With r2SCAN+rVV10, we obtain for NiNa2O2 (Cmc21) a density of 3.95 g/cm³, an energy above competing phases of -45 meV/atom and a cohesive energy of 3.98 eV/atom.
Calculations on calcite-type AlBO3 (R-3c) with HSE06 yield a formation energy of -2.83 eV/atom.
With GLLB-SC, we obtain for a 2D sheet of AsN (Cmc21) (1L) a calculated band gap of 3.34 eV.
Calculations on Ni2TiZr3 (Fmm2) with PBE yield a formation energy of -0.30 eV/atom.
Calculations on Ir5Zn2GaB2 (P4/mbm) with a learned potential, at 300 K with vibrations, on a structure that the potential relaxed and DFT didn't yield a volume at 300 K with vibrations by a learned potential of 12.67 Å³ per atom.
With a learned potential, quasi-harmonic to first order, on a structure that the potential relaxed and DFT didn't, we obtain for Ni2TbAs2 (P4/nmm) a mean linear thermal expansion at 300 K by a learned potential of 13.0 10⁻⁶/K, a mean Grüneisen parameter at 300 K by a learned potential of 2.12, a thermal pressure coefficient at 300 K by a learned potential of 5.24 MPa/K, a thermal expansion along a at 300 K by a learned potential of 18.1 10⁻⁶/K, a thermal expansion along b at 300 K by a learned potential of 18.1 10⁻⁶/K and a thermal expansion along c at 300 K by a learned potential of 2.8 10⁻⁶/K.
Calculations on VW2NbS8 (Pmm2) with r2SCAN+D3(BJ)-ATM yield a net magnetic moment of 0.15 μB/atom.
With PBEsol, we obtain for wurtzite InN (P63mc) (+2.4% biaxial strain in the (0001) plane) a bulk modulus of 118 GPa. Experimentally, unstrained InN (wurtzite, P63mc) has a bulk modulus of 144 GPa (X-ray diffraction).
With PBEsol, we obtain for monteponite (CdO) a Poisson's ratio (Hill average) of 0.349, a longitudinal speed of sound in a polycrystal of 5.090 km/s, a transverse speed of sound in a polycrystal of 2.450 km/s and an elastic Debye temperature of 348.5 K. In the lab, it shows a Debye temperature of 255 K (NaCl structure, diffraction, divalent-ion scattering factors, X-ray Debye-Waller factors).
With MACE-MPA-0 (machine-learned potential), we obtain for AlInNSb (R3m) a lowest optical phonon at the zone centre (negative if imaginary) of 66.81 cm⁻¹.
Calculations on Be2Ir2U (I4/mmm) with r2SCAN yield a largest atomic moment of 2.06 μB, a magnetisation of 0.36 T, a size of the spin polarisation at Fermi level of 72 % and a lead of parallel spins over the best other order of 48.4 meV per magnetic atom.
Calculations on MoWGeSi3 (P4mm) with r2SCAN yield a resistivity from phonons at 300 K (in the basal plane) of 15.63 μΩ cm, a resistivity from phonons at 300 K (along c) of 10.63 μΩ cm, an electron-phonon coupling constant λ of 0.079 and an electrons' mean free path at 300 K of 43.51 nm.
With HSE06, we obtain for Zn3MoN4 (Pmn21) a volume of 12.2 Å³/atom. When Zn3MoN4 (Pmn21) is measured, the volume is 12.33 Å³/atom (295 K, diffraction).
Calculations on AlZnNi6C2 (P4/mmm) with PBE yield a calculated band gap of 0.00 eV.
Calculations on PdNi2Cs2S4 (Fmmm) with HSE06 yield a calculated band gap of 2.30 eV.
With r2SCAN, we obtain for Mg2SnS4 (Cmmm) a volume of 20.5 Å³/atom.
With PBE, we obtain for GdMgPd (P-62m) a formation energy of -0.67 eV/atom.
With r2SCAN, we obtain for Y2InGaO6 (P-6m2) a calculated smallest direct gap of 3.148 eV.
Calculations on Ce2RhPt4Si3 (Ibam) with PBEsol yield a log10 of the Kondo temperature in K of 2.8, a share of the time for which Ce's 4f shell is empty, in the Kondo model of 15 % and a mean strength of the 4f shell's mixing over the 3 eV below the Fermi level of 105 meV.
With PBEsol, we obtain for WSi (P213) a phonon-limited resistivity at 300 K of 65.3 μΩ cm.
With HSE06, we obtain for Mn2La2O3Se2 (I4/mmm) a volume of 18.1 Å³/atom.
With r2SCAN, we obtain for BiPbTl (P-6m2) a volume of 31.3 Å³/atom.
With PBEsol, we obtain for CoHgOSe (P3m1) (remark: not the ground state; doubtful) a largest spin moment on one atom of 1.455 μB.
With r2SCAN+U, we obtain for MnLi2OF3 (C2/m) a density of 3.29 g/cm³ and an energy above competing phases of 46 meV/atom.
Calculations on Ru3V (P63/mmc) with r2SCAN yield a density of 10.94 g/cm³, a cohesive energy of 6.01 eV/atom and a states at Fermi level of 1.26 per eV per atom.
Calculations on Hg2HfCl6 (C2/m) with r2SCAN+rVV10 yield a volume of 29.4 Å³/atom.
With PBEsol, we obtain for Mg7CaGe4 (P-43m) a longitudinal speed of sound in a polycrystal of 5.702 km/s, a transverse speed of sound in a polycrystal of 3.491 km/s and an elastic Debye temperature of 406.6 K.
With r2SCAN+rVV10, we obtain for SnBa3I2 (C2/m) a formation energy of -1.45 eV/atom.
With HSE06, we obtain for NaInTeSe (I212121) a calculated band gap of 2.22 eV.
Calculations on ThRhAs (P63mc) with r2SCAN yield a density of 10.87 g/cm³, a cohesive energy of 6.06 eV/atom and a states at Fermi level of 0.16 per eV per atom.
Calculations on CrInLa2O6 (P21/c) with PBE yield a net magnetic moment of 0.30 μB/atom.
Calculations on In2BaO4 (Fd-3m) with PBEsol, harmonic yield a lowest optical phonon at Γ (negative if imaginary) by PBEsol of 95 cm⁻¹, a highest phonon at Γ without the LO shift by PBEsol of 579 cm⁻¹, a lowest phonon among the waves that double the cell (negative if imaginary) by PBEsol of 41 cm⁻¹, a most imaginary phonon (negative, or 0 if there is none) by PBEsol of 0 cm⁻¹, a top of the phonon spectrum by PBEsol of 579 cm⁻¹ and a mean phonon frequency by PBEsol of 271 cm⁻¹.